First-principles data

(100)-oriented La2NiS4 surface [I4/mmm], 9.4 Å thick film by PW91 (remark: doubtful) → spin polarization P close to the Fermi level -56.95 %
BeGaAsTe [Pmn21] by DFT-r2SCAN → computed band gap 1.80 eV
tetragonal ZnF2 by DFT-PBEsol → computed Eg^dir 3.383 eV; vs experiment: band gap = 7.0 eV
BiCdO2I [C2/m] by r2SCAN+rVV10 → density 7.31 g/cm³, formation energy with respect to competing phases 8 meV/atom, cohesive energy per atom 3.39 eV per atom
RuBe2 [P-62m], no spin by DFT-r2SCAN → density 6.94 g/cm³, cohesive energy per atom 5.06 eV per atom, DOS(EF) 0.099 per eV per atom
LaOsI [R-3m] by r2SCAN+rVV10 → formation energy from the elements -0.90 eV per atom
(001)-oriented rock-salt ScBi surface, 18.0 Å thick film by DFT-PBE (remark: doubtful: it includes the strain energy of another functional's geometry) → surface energy σ 0.43 J/m^2
(H3O)F [Pnma] by r2SCAN+rVV10 → density 1.72 g/cm³, formation energy with respect to competing phases 7 meV/atom, cohesive energy per atom 3.51 eV per atom
HfVF6 [Fm-3m] by r2SCAN+rVV10 → mean atomic volume 16.6 Å^3/atom; vs experiment: volume = 16.25 Å³/atom (diffraction)
Rb2(NO3)Cl [R3m] by DFT-PBEsol → total magnetic moment per atom 0.00 Bohr magnetons per atom
TaNS [R-3m] by DFT-r2SCAN → total magnetic moment per atom 0.00 Bohr magnetons per atom
SrCuP [P63/mmc], S substitutional on P, 1 out of 8 by DFT-r2SCAN (remark: doubtful) → N(E) within ~0.4 eV of EF 0.204 states/eV per atom
HfTiSe2S2 [P3m1] by DFT (LDA) (remark: doubtful: it includes the strain energy of another functional's geometry) → formation energy from the elements -1.38 eV per atom
(11-20)-oriented CaTlScN2 surface [R3m], 5.1 Å thick film by rev-vdW-DF2 → surface electron affinity 2.86 eV
Sc2B2S [P-6m2] by DFT-r2SCAN → line resistivity at 8 nm linewidth and 300 K (square cross-section, r2SCAN) 24.5 μΩ cm
Li2Fe11Pd3N4 [Pmmm] by DFT-r2SCAN → formation energy with respect to competing phases 21 meV/atom, DOS(EF) 0.33 per eV per atom
HfGeTe4 [Cmc21] by HSE06+D3 → total magnetic moment per atom 0.00 Bohr magnetons per atom
BaCeO3 [Cmcm] by DFT-r2SCAN → formation energy from the elements -3.34 eV per atom; vs experiment: BaCeO3 (perovskite, Pnma): formation enthalpy = -1688.6 kJ/mol (powder, 298 K, solution calorimetry)
LiBi3O6 [R-3] by r2SCAN+D4 → mean atomic volume 13.8 Å^3/atom
PtRu3 [P-6m2] by DFT-PBEsol → ρλ perpendicular to the c-axis 5.032 10⁻¹⁶ Ω m², (ρλ)_c 11.91 10⁻¹⁶ Ω m²
RbPbF3 [Pna21] by r2SCAN+rVV10 → K0 33 GPa
Sr2NH [R-3m] by vdW-DF2 → mean atomic volume 20.9 Å^3/atom
BiSbTe3 [C2/m], freestanding sheet, 1-layer by HSE06@PBE → surface IP 5.36 eV
Co21B6Sb2 [Fm-3m] by DFT-r2SCAN → density 8.87 g/cm³, cohesive energy per atom 4.96 eV per atom, DOS(EF) 0.88 per eV per atom